Simulation summary

## TaMnRuSn in F-43m
r²SCAN results
vibrational entropy at 50 K: 7.2 J/(mol K)
vibrational entropy at 100 K: 33.6 J/(mol K)
vibrational entropy at 200 K: 84.4 J/(mol K)
vibrational entropy at 298 K: 120.0 J/(mol K)
vibrational entropy at 600 K: 187.2 J/(mol K)
vibrational entropy at 1000 K: 237.6 J/(mol K)

## La6Ni6P17 in I-43m
r²SCAN results
vibrational entropy at 50 K: 61 J/(mol K)
vibrational entropy at 100 K: 220 J/(mol K)
vibrational entropy at 200 K: 534 J/(mol K)
vibrational entropy at 298 K: 774 J/(mol K)
vibrational entropy at 600 K: 1244 J/(mol K)
vibrational entropy at 1000 K: 1607 J/(mol K)

## Sr2TaVO6 in I4/m
r2SCAN+U results
vibrational entropy at 50 K: 15 J/(mol K)
vibrational entropy at 100 K: 58 J/(mol K)
vibrational entropy at 200 K: 146 J/(mol K)
vibrational entropy at 298 K: 219 J/(mol K)
vibrational entropy at 600 K: 371 J/(mol K)
vibrational entropy at 1000 K: 493 J/(mol K)

## CuMgO2 in I4_1/amd
r²SCAN results
vibrational entropy at 50 K: 2.8 J/(mol K)
vibrational entropy at 100 K: 14.4 J/(mol K)
vibrational entropy at 200 K: 45.6 J/(mol K)
vibrational entropy at 298 K: 74.0 J/(mol K)
vibrational entropy at 600 K: 134.8 J/(mol K)
vibrational entropy at 1000 K: 184.0 J/(mol K)

## Ca2(Se2O5)(SeO3) in P-1
r²SCAN results
vibrational entropy at 50 K: 26 J/(mol K)
vibrational entropy at 100 K: 84 J/(mol K)
vibrational entropy at 200 K: 199 J/(mol K)
vibrational entropy at 298 K: 290 J/(mol K)
vibrational entropy at 600 K: 485 J/(mol K)
vibrational entropy at 1000 K: 642 J/(mol K)

## La4Cu4O4SeS3 in P4mm
r²SCAN results
vibrational entropy at 50 K: 64 J/(mol K)
vibrational entropy at 100 K: 184 J/(mol K)
vibrational entropy at 200 K: 379 J/(mol K)
vibrational entropy at 298 K: 517 J/(mol K)
vibrational entropy at 600 K: 781 J/(mol K)
vibrational entropy at 1000 K: 981 J/(mol K)

## Hf2FePtBi2 in I-42d
r²SCAN results
vibrational entropy at 50 K: 28.8 J/(mol K)
vibrational entropy at 100 K: 87.0 J/(mol K)
vibrational entropy at 200 K: 173.4 J/(mol K)
vibrational entropy at 298 K: 229.8 J/(mol K)
vibrational entropy at 600 K: 331.8 J/(mol K)
vibrational entropy at 1000 K: 408.0 J/(mol K)

## BaSc2S4 in Cmcm
r²SCAN results
vibrational entropy at 50 K: 16.8 J/(mol K)
vibrational entropy at 100 K: 61.6 J/(mol K)
vibrational entropy at 200 K: 146.3 J/(mol K)
vibrational entropy at 298 K: 207.9 J/(mol K)
vibrational entropy at 600 K: 324.8 J/(mol K)
vibrational entropy at 1000 K: 412.3 J/(mol K)

## RbGaH2 in Pnma
r²SCAN results
vibrational entropy at 50 K: 18.8 J/(mol K)
vibrational entropy at 100 K: 43.2 J/(mol K)
vibrational entropy at 200 K: 76.8 J/(mol K)
vibrational entropy at 298 K: 101.2 J/(mol K)
vibrational entropy at 600 K: 153.6 J/(mol K)
vibrational entropy at 1000 K: 198.4 J/(mol K)

## Ca3MoN4 in Pmn2_1
r²SCAN results
vibrational entropy at 50 K: 8.8 J/(mol K)
vibrational entropy at 100 K: 35.2 J/(mol K)
vibrational entropy at 200 K: 99.2 J/(mol K)
vibrational entropy at 298 K: 153.6 J/(mol K)
vibrational entropy at 600 K: 273.6 J/(mol K)
vibrational entropy at 1000 K: 370.4 J/(mol K)

## Ni5O6 in C2/m
r2SCAN+U results
vibrational entropy at 50 K: 6 J/(mol K)
vibrational entropy at 100 K: 33 J/(mol K)
vibrational entropy at 200 K: 114 J/(mol K)
vibrational entropy at 298 K: 190 J/(mol K)
vibrational entropy at 600 K: 356 J/(mol K)
vibrational entropy at 1000 K: 491 J/(mol K)

## BaZrO3 in Imma
r²SCAN results
vibrational entropy at 50 K: 11.5 J/(mol K)
vibrational entropy at 100 K: 38.5 J/(mol K)
vibrational entropy at 200 K: 89.0 J/(mol K)
vibrational entropy at 298 K: 128.0 J/(mol K)
vibrational entropy at 600 K: 206.5 J/(mol K)
vibrational entropy at 1000 K: 268.0 J/(mol K)
expt.: BaZrO3 (Pm-3m): standard entropy 126 J/(mol K) (polycrystal, 298.15 K, adiabatic calorimetry from 1.6 K)

## Li2O2 in P4_2/mnm
r²SCAN results
vibrational entropy at 50 K: 2.4 J/(mol K)
vibrational entropy at 100 K: 12.4 J/(mol K)
vibrational entropy at 200 K: 38.8 J/(mol K)
vibrational entropy at 298 K: 64.0 J/(mol K)
vibrational entropy at 600 K: 121.2 J/(mol K)
vibrational entropy at 1000 K: 169.2 J/(mol K)
expt.: Li2O2 (P63/mmc): standard entropy 56 J/(mol K) (298 K)

## Ba2AlRuO6 in Fm-3m
r²SCAN results
vibrational entropy at 50 K: 10 J/(mol K)
vibrational entropy at 100 K: 43 J/(mol K)
vibrational entropy at 200 K: 127 J/(mol K)
vibrational entropy at 298 K: 199 J/(mol K)
vibrational entropy at 600 K: 353 J/(mol K)
vibrational entropy at 1000 K: 476 J/(mol K)

## Mo2O3 in R-3c
r2SCAN+U results
vibrational entropy at 50 K: 4.0 J/(mol K)
vibrational entropy at 100 K: 19.0 J/(mol K)
vibrational entropy at 200 K: 56.0 J/(mol K)
vibrational entropy at 298 K: 90.0 J/(mol K)
vibrational entropy at 600 K: 165.0 J/(mol K)
vibrational entropy at 1000 K: 226.0 J/(mol K)

## MgAlCrO4 in Imma
r2SCAN+U results
vibrational entropy at 50 K: 1.4 J/(mol K)
vibrational entropy at 100 K: 10.5 J/(mol K)
vibrational entropy at 200 K: 46.2 J/(mol K)
vibrational entropy at 298 K: 86.8 J/(mol K)
vibrational entropy at 600 K: 185.5 J/(mol K)
vibrational entropy at 1000 K: 268.8 J/(mol K)

## Na2ZnB6O11 in C2/c
r²SCAN results
vibrational entropy at 50 K: 24 J/(mol K)
vibrational entropy at 100 K: 82 J/(mol K)
vibrational entropy at 200 K: 196 J/(mol K)
vibrational entropy at 298 K: 294 J/(mol K)
vibrational entropy at 600 K: 534 J/(mol K)
vibrational entropy at 1000 K: 756 J/(mol K)

## rhombohedral SbI3
r2SCAN+rVV10 results
vibrational entropy at 50 K: 55.6 J/(mol K)
vibrational entropy at 100 K: 110.4 J/(mol K)
vibrational entropy at 200 K: 174.8 J/(mol K)
vibrational entropy at 298 K: 214.0 J/(mol K)
vibrational entropy at 600 K: 283.2 J/(mol K)
vibrational entropy at 1000 K: 334.0 J/(mol K)
expt.: standard entropy 215.5 J/(mol K) (hexagonal, 298 K)

## ordered Mg0.5Zn0.5Se in P3m1
r2SCAN+rVV10 results
vibrational entropy at 50 K: 9.0 J/(mol K)
vibrational entropy at 100 K: 25.0 J/(mol K)
vibrational entropy at 200 K: 50.8 J/(mol K)
vibrational entropy at 298 K: 68.8 J/(mol K)
vibrational entropy at 600 K: 102.4 J/(mol K)
vibrational entropy at 1000 K: 127.6 J/(mol K)

## B4 MgO
r²SCAN results
vibrational entropy at 50 K: 0.8 J/(mol K)
vibrational entropy at 100 K: 4.6 J/(mol K)
vibrational entropy at 200 K: 16.6 J/(mol K)
vibrational entropy at 298 K: 29.2 J/(mol K)
vibrational entropy at 600 K: 58.2 J/(mol K)
vibrational entropy at 1000 K: 82.4 J/(mol K)
expt.: MgO (periclase, Fm-3m): standard entropy 26.94 J/(mol K) (298 K)

## MgFeGeO4 in Imma
r2SCAN+U results
vibrational entropy at 50 K: 2.8 J/(mol K)
vibrational entropy at 100 K: 18.9 J/(mol K)
vibrational entropy at 200 K: 67.2 J/(mol K)
vibrational entropy at 298 K: 112.7 J/(mol K)
vibrational entropy at 600 K: 216.3 J/(mol K)
vibrational entropy at 1000 K: 300.3 J/(mol K)

## Ag2MgP2S6 in C2/c
r2SCAN+rVV10 results
vibrational entropy at 50 K: 47 J/(mol K)
vibrational entropy at 100 K: 114 J/(mol K)
vibrational entropy at 200 K: 233 J/(mol K)
vibrational entropy at 298 K: 321 J/(mol K)
vibrational entropy at 600 K: 498 J/(mol K)
vibrational entropy at 1000 K: 635 J/(mol K)

## BaLa2CoS5 in I4/mcm
r²SCAN results
vibrational entropy at 50 K: 36.9 J/(mol K)
vibrational entropy at 100 K: 112.5 J/(mol K)
vibrational entropy at 200 K: 232.2 J/(mol K)
vibrational entropy at 298 K: 313.2 J/(mol K)
vibrational entropy at 600 K: 464.4 J/(mol K)
vibrational entropy at 1000 K: 577.8 J/(mol K)

## Sc3InS6 in R3
r²SCAN results
vibrational entropy at 50 K: 22 J/(mol K)
vibrational entropy at 100 K: 81 J/(mol K)
vibrational entropy at 200 K: 198 J/(mol K)
vibrational entropy at 298 K: 284 J/(mol K)
vibrational entropy at 600 K: 449 J/(mol K)
vibrational entropy at 1000 K: 575 J/(mol K)

## perovskite NdGaO3
r²SCAN results
vibrational entropy at 50 K: 6.0 J/(mol K)
vibrational entropy at 100 K: 24.5 J/(mol K)
vibrational entropy at 200 K: 66.0 J/(mol K)
vibrational entropy at 298 K: 102.0 J/(mol K)
vibrational entropy at 600 K: 179.0 J/(mol K)
vibrational entropy at 1000 K: 240.0 J/(mol K)

## NaZnSiO3(OH) in P2_12_12_1
r²SCAN results
vibrational entropy at 50 K: 9.6 J/(mol K)
vibrational entropy at 100 K: 38.4 J/(mol K)
vibrational entropy at 200 K: 95.2 J/(mol K)
vibrational entropy at 298 K: 141.6 J/(mol K)
vibrational entropy at 600 K: 246.4 J/(mol K)
vibrational entropy at 1000 K: 336.0 J/(mol K)

## HfGeS4 in Cmc21
r2SCAN+rVV10 results
vibrational entropy at 50 K: 15.6 J/(mol K)
vibrational entropy at 100 K: 49.8 J/(mol K)
vibrational entropy at 200 K: 117.0 J/(mol K)
vibrational entropy at 298 K: 168.0 J/(mol K)
vibrational entropy at 600 K: 265.8 J/(mol K)
vibrational entropy at 1000 K: 340.8 J/(mol K)

## InMoO4 in Cmmm
r2SCAN+U results
vibrational entropy at 50 K: 6.6 J/(mol K)
vibrational entropy at 100 K: 26.4 J/(mol K)
vibrational entropy at 200 K: 72.6 J/(mol K)
vibrational entropy at 298 K: 113.4 J/(mol K)
vibrational entropy at 600 K: 202.8 J/(mol K)
vibrational entropy at 1000 K: 275.4 J/(mol K)

## Ba2Mg2CuP3 in P6_3/mmc
r²SCAN results
vibrational entropy at 50 K: 27.2 J/(mol K)
vibrational entropy at 100 K: 86.4 J/(mol K)
vibrational entropy at 200 K: 187.2 J/(mol K)
vibrational entropy at 298 K: 258.4 J/(mol K)
vibrational entropy at 600 K: 392.0 J/(mol K)
vibrational entropy at 1000 K: 492.8 J/(mol K)

## K3Gd(PO4)2 in P2_1/m
r²SCAN results
vibrational entropy at 50 K: 25 J/(mol K)
vibrational entropy at 100 K: 92 J/(mol K)
vibrational entropy at 200 K: 213 J/(mol K)
vibrational entropy at 298 K: 307 J/(mol K)
vibrational entropy at 600 K: 505 J/(mol K)
vibrational entropy at 1000 K: 671 J/(mol K)

## CsCN5 in P2_1/c
r²SCAN results
vibrational entropy at 50 K: 27.3 J/(mol K)
vibrational entropy at 100 K: 61.6 J/(mol K)
vibrational entropy at 200 K: 109.2 J/(mol K)
vibrational entropy at 298 K: 143.5 J/(mol K)
vibrational entropy at 600 K: 224.7 J/(mol K)
vibrational entropy at 1000 K: 299.6 J/(mol K)

## RbCl in Pm-3m
r2SCAN+rVV10 results
vibrational entropy at 50 K: 15.4 J/(mol K)
vibrational entropy at 100 K: 39.6 J/(mol K)
vibrational entropy at 200 K: 70.8 J/(mol K)
vibrational entropy at 298 K: 90.0 J/(mol K)
vibrational entropy at 600 K: 124.6 J/(mol K)
vibrational entropy at 1000 K: 150.0 J/(mol K)
expt.: RbCl (B1, Fm-3m): standard entropy 95.9 J/(mol K) (298.15 K)